Computed values

HfTi2C [Cmmm] by DFT (LDA) => volume per atom 14.7 Å³/atom
Rb3K2AgBiSb [R3m] by hybrid DFT (HSE06) => volume per atom 41.0 Å³/atom
Na2GeMoN4 [I-4, No. 82], uniaxial strain ∥ [001]: -1.6% by DFT (r2SCAN) => volume per atom 14.1 Å³/atom
MgCu2-type LuAl2 by vdW-DF2 => volume per atom 19.9 Å³/atom
KBaTaS4 [P2_1/m, No. 11] by r2SCAN+rVV10 => volume per atom 29.5 Å³/atom
MnFe2Ru [I4/mmm, No. 139] by OFR2 => volume per atom 11.0 Å³/atom
TiVRh [P2/c], at 10 GPa by DFT-PBEsol => volume per atom 13.4 Å³/atom
Sc2GeS [R-3m, No. 166] by DFT (r2SCAN) => volume per atom 19.5 Å³/atom
Li10SiP2Se12 [P42mc] by PET-OMat-S (machine-learned potential) => volume per atom 22.8 Å³/atom
Ba2Cu2ThTe5 [C2/m, No. 12] by r2SCAN+rVV10 => volume per atom 31.6 Å³/atom
rutile VO2 by SOGGA => volume per atom 9.6 Å³/atom; vs lab value: volume = 9.77 Å³/atom (diffraction)
Hf3Ge2 [P4/mbm, No. 127], P = 7.5 GPa by DFT-PBEsol => volume per atom 17.5 Å³/atom
Lu4Y8Fe4GaPb [Immm, No. 71] by DFT (r2SCAN) => volume per atom 25.2 Å³/atom
Y3CoO6 [R-3, No. 148] by r2SCAN+rVV10 => volume per atom 12.9 Å³/atom
LaRhGa11 [C2/m, No. 12] by DFT (r2SCAN) => volume per atom 18.1 Å³/atom
Sr2Pd3AgZn4 [P-4m2, No. 115] by DFT (r2SCAN) => volume per atom 20.1 Å³/atom
TaAs2 [C2/m, No. 12], uniaxial strain ∥ [010]: -1.5% by DFT-PBEsol => volume per atom 17.5 Å³/atom
Ti5VNi4 [P4/m, No. 83] by DFT (r2SCAN) => volume per atom 13.8 Å³/atom
3C-SiC by DFT-PBEsol => volume per atom 10.3 Å³/atom; vs lab value: volume = 10.35 Å³/atom (diffraction)
Ir3Ga2Al [P4/mmm, No. 123], under biaxial strain of -0.75% in the (001) plane by TM => volume per atom 13.6 Å³/atom
Ge4SSe3 [Pmmm, No. 47] by DFT-PBEsol => volume per atom 20.9 Å³/atom
ZrCl4 [P2/c, No. 13] by PET-OMat (a learned potential that was trained on PBE), at its own relaxed structure and not DFT's => volume per atom 34.5 Å³/atom; vs lab value: volume = 27.82 Å³/atom (diffraction)
Ni5Co2Ag4 [Cm, No. 8] by MACE-MPA-0 (machine-learned potential) => volume per atom 13.6 Å³/atom
Zr2FePd [P4/mmm, No. 123], parallel spin configuration by DFT-PBEsol => volume per atom 16.8 Å³/atom
BiSb3Te6 [Cm, No. 8] by PET-OMAD-S+D3(BJ) (machine-learned potential) => volume per atom 30.6 Å³/atom
AlAsS2 [P2/c, No. 13], P = 6 GPa by PET-OMAD-S (machine-learned potential) => volume per atom 17.8 Å³/atom
CoPd3As2 [Ibam, No. 72] by DFT (r2SCAN) => volume per atom 15.1 Å³/atom
AgCuIn2Te4 [I-42m], +1% biaxial strain in the (001) plane by DFT (LDA) => volume per atom 30.7 Å³/atom
SrAgO2 [P4/mmm, No. 123], uniaxial strain ∥ [001]: -0.8% by DFT (r2SCAN) => volume per atom 14.7 Å³/atom
K2CdThTeS3 [Pm, No. 6] by PET-MAD-S 1.6+D3(BJ) (machine-learned potential) => volume per atom 28.7 Å³/atom
InTi4N5 [I4/m, No. 87] by DFT (r2SCAN) => volume per atom 10.2 Å³/atom
Mg6SSe5 [C2/m, No. 12] by MACE-MPA-0 (machine-learned potential) => volume per atom 20.3 Å³/atom